DFT results

formula; symmetry; case; functional; mean atomic volume [Å3/atom]; measured
Cs2PbCeSe4; P2/m; -; r²SCAN+rVV10; 34.3; -
C22H16N2O8; P-1; -; r²SCAN+rVV10; 9.3; volume 9.88 Å³/atom (293 K, diffraction)
Ba2Mg5Zn4; C2/m; -; r2SCAN meta-GGA; 27.0; -
Li3SbTe4; Cmmm; -; PET-MAD-S 1.6 (machine-learned potential); 25.6; -
CaLaPTe; R3m; -; PET-OMAD-S (machine-learned potential); 29.0; -
Mg2CrTaN4; P2/m; +0.75% uniaxial strain along [100]; HSE06 hybrid DFT; 10.0; -
Y3Sc2InN6; Cmmm; -; SG4; 13.1; -
VN3S2Cl2; P-1; -; r²SCAN+rVV10; 18.1; -
Pd6NiGa; P4/mmm; -; optPBE-vdW; 14.8; -
BAlPSb; P-4m2; -; PET-OMat-S (machine-learned potential); 19.6; -
TiReSi; P-62m; -; r2SCAN meta-GGA; 14.3; -
Pt3AgSi6; R-3m; -; BEEF-vdW; 17.2; -
TiPt3Li2; Cmmm; -; r2SCAN meta-GGA; 13.8; -
La2InGaSe5; Cmc21; -; r²SCAN+rVV10; 28.1; -
Mg5NbRh4; Cmmm; -; r2SCAN meta-GGA; 16.2; -
AcSeF; P63/mmc; -; r2SCAN meta-GGA; 23.3; -